Simulation summary

Compound; Space group; System; Theory; Remark; Result; experimental value
γ-lead tetragermanate; -; -; r2SCAN meta-GGA; signs depend on the cell's orientation; "Pockels coefficient r22 -4.36 pm/V; Pockels coefficient r61 -3.55 pm/V; Pockels coefficient r12 -2.93 pm/V; Pockels coefficient r63 -1.54 pm/V; Pockels coefficient r52 -1.53 pm/V; Pockels coefficient r41 -1.16 pm/V"; -
Ca2MgCu3As4; P-4m2, tetragonal; -; r2SCAN meta-GGA; -; "L* 68; CIELAB red-green coordinate a* -6; b* (CIELAB color) -4; colour coordinate C* (CIELAB) 7"; -
Au8AgSi2; C2/m, monoclinic; -; PET-OMAD-S (machine-learned potential); -; mean atomic volume 16.7 Å³/atom; -
cristobalite-type boron arsenate; -; vacancy on the As sublattice; r2SCAN with HSE06 band edges; further charges may be stable; "number of unpaired spins in charge state +3 2; number of unpaired spins in charge state +2 1; number of unpaired spins in charge state +1 0.00; number of unpaired spins in charge state -1 0.00; number of unpaired spins in charge state -3 0.00; number of unpaired spins in charge state -5 0.00"; -
LaYZnGa; F-43m, cubic; -; r2SCAN meta-GGA; -; "stiffness matrix element C11 93.1 GPa; stiffness matrix element C12 43.9 GPa; stiffness matrix element C44 47.7 GPa"; -
SrZnPF; P4/nmm, tetragonal; -; HSE06 with spin–orbit coupling; -; S_undoped(900 K) -255 μV K⁻¹; -
PtAg3; Pm-3m, cubic; +1% [111] uniaxial strain; PET-OMAD-S (machine-learned potential); without LO-TO splitting; highest-frequency Γ mode without LO–TO splitting 187 cm-1; -
AgZn2GaSe4; Pm, monoclinic; -; r2SCAN meta-GGA; -; "Vzz at the Ag nucleus -2.54 ×10²¹ V/m²; asymmetry parameter η of the Ag EFG tensor 0.65; Vzz at the Ga nucleus -4.93 ×10²¹ V/m²; asymmetry parameter η of the Ga EFG tensor 0.02; absolute value of eQV_zz/h at the gallium nucleus 20.4 MHz; highest pure quadrupole resonance frequency of gallium 10.2 MHz"; -
Al3BP3As; Pmm2, orthorhombic; (001) in-plane biaxial strain of +1.5%; GFN1-xTB (tight binding); -; mean atomic volume 19.2 Å³/atom; -
H2MnPCO6; C2/m, monoclinic; Ge replacing P, sublattice concentration 1/4; HSE06 hybrid DFT; -; "calculated widest DOS gap near the Fermi level EF 3.052 eV; calculated energy of the lowest unoccupied state relative to the highest occupied state 0.000 eV; total magnetic moment per cell 19 μ_B; maximum local spin moment 4.418 μ_B"; -
Sc3As2S; Immm, orthorhombic; -; isotropic Eliashberg theory in r2SCAN; -; superconducting Tc within the isotropic approximation to Eliashberg theory 0.0 K; -
SrLa2SnO6; R3, rhombohedral; -; r2SCAN meta-GGA; -; bulk modulus B0 106 GPa; -
MnFe2NiN; P4/mmm, tetragonal; -; r2SCAN meta-GGA; -; "N 2p orbital occupancy per atom 4.4; centre of gravity of the occupied N 2p states with respect to the Fermi energy -6.75 eV"; -
TaNbIrPt; Pmmm, orthorhombic; -; r2SCAN meta-GGA; -; "Pt 5d orbital occupancy per atom 8.8; centre of gravity of the occupied Pt 5d states with respect to the Fermi energy -4.30 eV"; -
LaSi contact to SiGe (110); -; -; r2SCAN with HSE06 band edges; -; "Schottky barrier to the conduction band 0.537 eV; Schottky barrier to the valence band 0.497 eV"; -
Rb5N2I4; P2/m, monoclinic; -; r2SCAN+rVV10; -; "DOS effective mass md* of the conduction band 2.7 m_0; effective density of states in the conduction band at 300 K 1.1e+20 cm^-3; energy offset of the next same-spin conduction band 0.95 eV; spin splitting between the conduction band edges 0.24 eV; hole effective mass 28 m_0; m*_DOS,h 9.8 m_0"; -
Ca2RhZn3; P63/mmc, hexagonal; (10-10)-oriented surface, 4.6 Å thick film; r2SCAN+SOC; -; vacuum work function 2.52 eV; -
Na2BeSiS4; I-4, tetragonal; -; r2SCAN meta-GGA; -; "energy above the ground-state hull 28 meV atom⁻¹; cohesive energy 3.98 eV per atom; calculated density 2.19 g/cc"; -
rutile GeO2; P42/mnm; As on Ge's site next to As on Ge's site; HSE06 hybrid DFT; -; "Eb (energy released on pairing) for Fermi level at the valence band maximum -0.33 eV; Eb (energy released on pairing) for Fermi level in the middle of the gap -0.33 eV; Eb (energy released on pairing) for Fermi level at the conduction band minimum 0.39 eV; Eb (energy released on pairing) for neutral defects 0.91 eV"; -
AgPS; Pnma, orthorhombic; -; SevenNet-0 (machine-learned potential); -; "arithmetic mean of the Voigt and Reuss shear moduli 7.85 GPa; isotropic Young's modulus in the Voigt–Reuss–Hill (VRH) scheme 21.93 GPa; Hill-averaged Poisson ratio 0.397; longitudinal sound velocity vl (polycrystalline) 3.263 km/s; vt (polycrystal) 1.347 km/s; Debye temperature derived from elastic moduli 162.3 K"; -
thallium metaphosphate; P-421c, tetragonal; -; DD-RSH-CAM with spin-orbit coupling; -; calculated Eg^dir − Eg (DD-RSH-CAM) 0.08 eV; -
Ca2Ag4Ga5; Immm, orthorhombic; -; r2SCAN meta-GGA; -; "interband imaginary permittivity ε″ at 0.5 eV 72; interband imaginary permittivity ε″ at 0.75 eV 64; interband imaginary permittivity ε″ at 1 eV 44; interband imaginary permittivity ε″ at 1.25 eV 36; interband imaginary permittivity ε″ at 1.5 eV 27; interband imaginary permittivity ε″ at 2 eV 18"; -
Ag2Cu3In; P3m1, trigonal; neutral vacancy on the Cu sublattice (site 3 of 6), 48-atom supercell; HSE06 hybrid DFT; -; density of states N(E) averaged over approximately EF ± 0.4 eV 0.272 states/eV per atom; -
wurtzite mercury selenide; -; -; Stillinger-Weber (force field); -; mean atomic volume 28.2 Å³/atom; HgSe (F-43m): volume 28.15 Å³/atom (diffraction)
LiAc2MnO6; Fm-3m, cubic; -; HSE06 hybrid DFT; -; calculated band gap 0.00 eV; -
BaGeTeO6; P-6c2, hexagonal; neutral vacancy on the Ge sublattice, Ge-rich conditions; r2SCAN meta-GGA; -; E_f 10.21 eV; -
AlTa3(PO4)6; R3, rhombohedral; -; HSE06 hybrid DFT; -; "calculated Eg^dir 5.40 eV; bandgap calculated with spin–orbit coupling (SOC) 5.30 eV; calculated smallest direct gap including spin–orbit coupling (SOC) 5.33 eV"; -
CuPS3; P42/mnm, tetragonal; -; r2SCAN meta-GGA; -; "Cu 3d orbital occupancy per atom 9.7; Cu 3d-band center vs. VBM (occupied states) -1.76 eV; P 3p orbital occupancy per atom 2.8; S 3p orbital occupancy per atom 4.5; S 3p-band center vs. VBM (occupied states) -3.81 eV"; -
Nowotny phase Mo5Si3C; -; -; r2SCAN meta-GGA; -; ΔEf -0.32 eV per atom; -
ordered Ba0.8Ca0.2Te; I4/mmm, tetragonal; (110) in-plane biaxial strain of +1.6%; HSE06 hybrid DFT; -; relative change in the (110) interplanar spacing -0.450 %; -
AgGaAl4; P21/m, monoclinic; -; r2SCAN meta-GGA; -; "bare conduction-electron plasma energy Ep 8.28 eV; unscreened plasma energy (minimum over polarisation directions) 7.71 eV; energy of the lowest plasmon mode 14.98 eV; plasmonic figure of merit −ε′/ε″ at 633 nm 1.5; solar absorptance of an opaque sample 14 %; luminous transmittance of a 10 nm thick film 10 %"; -
La4Zn3In; R-3m, rhombohedral; -; r2SCAN meta-GGA; -; total magnetic moment per atom 0.00 μ_B/atom; -